Q: What does PET-OMat-S+D3(BJ) (machine-learned potential) give for Al2SeS (Cm)?
A: The bulk modulus is 22 GPa.

Task: estimate the r2SCAN meta-GGA result for Cr2C (Pbcn).
Answer: bulk modulus 139 GPa

Q: What does LC-ωPBE give for Na2K3RbP2 (P3m1)?
A: The bulk modulus is 20 GPa.

Task: estimate the Stillinger-Weber (force field) result for Cd2Zn2SeTe3 (Pmm2).
Answer: bulk modulus 52 GPa

Task: estimate the r2SCAN meta-GGA result for Zn3IrSr4 (Pmm2).
Answer: bulk modulus 31 GPa

Q: What does r²SCAN+rVV10 give for CaYAgSe3 (P21/m)?
A: The bulk modulus is 53 GPa.

Q: What does r2SCAN meta-GGA give for Sc4Ag3Au (P4/mmm)?
A: The bulk modulus is 95 GPa.

Task: estimate the r2SCAN meta-GGA result for CaY2Te4 (P2/m).
Answer: bulk modulus 35 GPa

Q: What does r²SCAN+rVV10 give for Y2TeSe2 (Pnma)?
A: The bulk modulus is 64 GPa.

Task: estimate the r²SCAN+rVV10 result for Ba6TeSe2S3 (C2/m).
Answer: bulk modulus 42 GPa

Q: What does r2SCAN meta-GGA give for NiFe7 (Im-3m)?
A: The bulk modulus is 193 GPa.

Q: What does r²SCAN+rVV10 give for Ag2GaGeTe4 (I-4)?
A: The bulk modulus is 45 GPa.

Q: What does r2SCAN meta-GGA give for Pd5Au2Ga (I4/mmm)?
A: The bulk modulus is 172 GPa.

Q: What does GGA-PBEsol give for PtPd5Fe2 (I4/mmm)?
A: The bulk modulus is 210 GPa.

Task: estimate the HSE06 hybrid DFT result for Mg2Co3Ga (R-3m) (remark: doubtful).
Answer: bulk modulus 90 GPa

Task: estimate the r2SCAN meta-GGA result for spinel Rh2CuSe4.
Answer: bulk modulus 101 GPa

Task: estimate the GGA-PBEsol result for Be2LiNaAs2 (P-3m1).
Answer: bulk modulus 48 GPa

Q: What does r2SCAN meta-GGA give for RuNiMoW (Pmmm)?
A: The bulk modulus is 292 GPa.

Task: estimate the r2SCAN meta-GGA result for double perovskite WMgBa2O6 (Fm-3m).
Answer: bulk modulus 137 GPa
Measurements on WMgBa2O6 (Fm-3m) find a bulk modulus of 137 GPa (powder, high-pressure equation of state).

Q: What does r²SCAN+U give for alpha-MoNiO4?
A: The bulk modulus is 138 GPa.

Q: What does r2SCAN meta-GGA give for Zr10VBi5 (I422)?
A: The bulk modulus is 105 GPa.

Task: estimate the r2SCAN meta-GGA result for OsRe4WC4 (P-6m2).
Answer: bulk modulus 422 GPa

Q: What does r2SCAN meta-GGA give for Ga2Ba3Ge2 (Immm)?
A: The bulk modulus is 37 GPa.

Q: What does r²SCAN+U give for MgTi3V5O16 (P1)?
A: The bulk modulus is 130 GPa.